{"compound": "TaCo2Ni", "space_group": "I-4m2", "system": "+3% shear strain between [100] and [001]", "method": "WC", "calculated band gap [eV]": 0.0}
{"compound": "As2 Ba4 Br1 H1", "space_group": "R-3m, rhombohedral", "method": "rev-vdW-DF2", "remark": "doubtful", "hole mass (harmonic mean over directions) [m_e]": 1.492}
{"compound": "(110)-oriented ε-dititanium nitride surface", "method": "r2SCAN", "adsorption energy of whole H2 in r2SCAN [eV]": -0.59}
{"compound": "KBaVCl6", "space_group": "P-31c", "method": "r²SCAN+U+rVV10", "quadrupole coupling size (Ba) [MHz]": 52.6, "highest NQR line (Ba) [MHz]": 26.3, "field gradient Vzz (V) [×10²¹ V/m²]": 7.37, "field gradient's asymmetry (V)": 0.00, "quadrupole coupling size (V) [MHz]": 9.27, "highest NQR line (V) [MHz]": 1.99}
{"compound": "La2Ni4SbAs3", "space_group": "P-4m2", "method": "r2SCAN", "quadrupole coupling size (Sb) [MHz]": 282, "highest NQR line (Sb) [MHz]": 84.7}
{"compound": "CdBeSe2", "space_group": "Cm", "system": "holes", "method": "HSE06 + SOC", "Seebeck coefficient at 600 K (doping 1e+18 per cm³) [μV/K]": 564, "Seebeck coefficient at 600 K (doping 1e+19 per cm³) [μV/K]": 368, "Seebeck coefficient at 600 K (doping 1e+20 per cm³) [μV/K]": 189, "Seebeck coefficient at 600 K (doping 1e+21 per cm³) [μV/K]": 68}
{"compound": "Cl1 Sb1 Se1", "space_group": "P63mc, hexagonal", "method": "r²SCAN+D3(BJ)", "shear modulus (Hill average) [GPa]": 14.02, "Young's modulus (Hill average) [GPa]": 35.59, "elastic constant C11 [GPa]": 63.62, "elastic constant C12 [GPa]": 24.20, "elastic constant C13 [GPa]": 13.09}
{"compound": "Au1 F6 Sb1", "space_group": "P-1, triclinic", "method": "HSE06", "calculated widest gap near the Fermi level [eV]": 3.194, "calculated gap between filled and empty levels [eV]": 3.194}
{"compound": "B1 Co1 W1", "space_group": "Pnma, orthorhombic", "system": "hole carriers", "method": "r²SCAN + SOC", "remark": "The undoped crystal's own electrons and holes change the coefficient by 10 μV/K or more up to 10²¹ per cm³ at 300 K, up to 10²¹ at 600 K and up to 10²¹ at 900 K, and the second set's often at heavier doping and lower temperature too. Those values, of which some even have their sign reversed, hang on the overlap, and on giving electrons and holes the same relaxation time. r2SCAN can close a real gap. HSE06 gives these bands no gap", "highest power factor over relaxation time (600 K) [×10¹⁰ W/(m K² s)]": 1.9e-05, "highest power factor over relaxation time (900 K) [×10¹⁰ W/(m K² s)]": 0.00024}
{"compound": "CsTmMo2O8", "space_group": "P-3m1", "method": "r²SCAN shifted to the HSE06 gap", "remark": "4f levels left out", "onset of direct absorption at 1 per μm [eV]": 5.67, "calculated onset above band gap [eV]": 0.11, "onset of direct absorption at 10 per μm [eV]": 5.81, "direct absorption at 589 nm [per μm]": 0.00, "efficiency of an ideal solar cell 0.5 μm thick by direct absorption [%]": 0.0}
{"compound": "Y6As2P3S", "space_group": "C2/m", "method": "r2SCAN", "elastic constant (C11) [GPa]": 199, "elastic constant (C12) [GPa]": 31.7, "elastic constant (C13) [GPa]": 35.6, "elastic constant (C22) [GPa]": 169, "elastic constant (C23) [GPa]": 66.8, "elastic constant (C33) [GPa]": 164}
{"compound": "Fe6 O13 Sr4", "space_group": "Iba2, orthorhombic", "method": "r²SCAN+U", "net moment [μB/atom]": 0.0}
{"compound": "As1 Hf1 La1", "space_group": "P4/nmm, tetragonal", "method": "PBEsol", "density of states within about 0.2 eV of the Fermi level [states/eV per atom]": 0.687, "shear modulus (Hill average) [GPa]": 33.98, "Young's modulus (Hill average) [GPa]": 90.12, "elastic constant C11 [GPa]": 126.3, "elastic constant C12 [GPa]": 85.32, "elastic constant C13 [GPa]": 54.07}
{"compound": "CuCdPdO4", "space_group": "Imma", "method": "r²SCAN+U", "nearest neighbours (Cu–O) [Å]": 1.98, "nearest neighbours (Pd–O) [Å]": 2.01, "nearest neighbours (Cd–O) [Å]": 2.16}
{"compound": "tetragonal barium tungstate", "method": "r2SCAN", "bulk modulus [GPa]": 63, "experimental value": "bulk modulus = 57 GPa (scheelite, powder x-ray diffraction under pressure)"}
{"compound": "Bi1 F6 Sc1", "space_group": "R-3, rhombohedral", "method": "r2SCAN", "vibrational free energy (50 K) [meV/atom]": 41, "vibrational free energy (100 K) [meV/atom]": 37, "vibrational free energy (200 K) [meV/atom]": 18, "vibrational free energy (298 K) [meV/atom]": -11, "vibrational free energy (600 K) [meV/atom]": -138, "vibrational free energy (1000 K) [meV/atom]": -365}
{"compound": "Cl5 Cs2 O1 Ta1", "space_group": "I4mm, tetragonal", "method": "r2SCAN", "hole mass (harmonic mean over directions) [m_e]": 2.011}
{"compound": "T′-La2CuO4", "space_group": "I4/mmm", "method": "r2SCAN", "thermal expansion at 300 K (a) [ppm/K]": 10.2, "thermal expansion at 300 K (b) [ppm/K]": 10.2, "thermal expansion at 300 K (c) [ppm/K]": 13.6, "experimental value": "La2CuO4 (Cmce): linear thermal expansion coefficient = 13.8 10⁻⁶/K (293 to 1273 K, mean value)"}
{"compound": "dimercury dichloride", "space_group": "I4/mmm, tetragonal", "method": "BEEF-vdW, with its ensemble's spread", "energy of formation [eV/atom]": -0.6, "experimental value": "formation enthalpy = -264.9 kJ/mol for Hg2Cl2, or -0.6864 eV/atom (calomel, tetragonal, 298 K)"}
{"compound": "(010)-oriented La1 Pt2 Sr7 surface", "space_group": "C2, monoclinic", "method": "r2SCAN", "surface energy [J/m2]": 0.4}
{"compound": "Ag1 Fe4 Zr1", "space_group": "F-43m, cubic", "method": "r2SCAN", "magnetisation [T]": 1.23, "spin polarisation at Fermi level [%]": 16}
{"compound": "monoclinic AlGa3N4(010) [wurtzite (11-20)] covered by cubic lanthanum aluminate (100)", "method": "r²SCAN+rVV10 with HSE06 band edges", "valence offset (film less substrate) [eV]": -1.59, "conduction offset (film less substrate) [eV]": -0.46}
{"compound": "Ag1 In1 Sn1 Te4", "space_group": "I-4, tetragonal", "method": "r²SCAN+rVV10", "elastic constant (C11) [GPa]": 40.9, "elastic constant (C12) [GPa]": 22.6, "elastic constant (C13) [GPa]": 23.9, "elastic constant (C33) [GPa]": 42.1, "elastic constant (C44) [GPa]": 20.7, "elastic constant (C66) [GPa]": 21.7}
{"compound": "Cu2CdSnSe2S2", "space_group": "C2", "system": "F on Se's site, in the growth that favours it most", "method": "r²SCAN with HSE06 band edges", "remark": "further charges may be stable", "formation energy with Fermi level in mid gap [eV]": 1.04}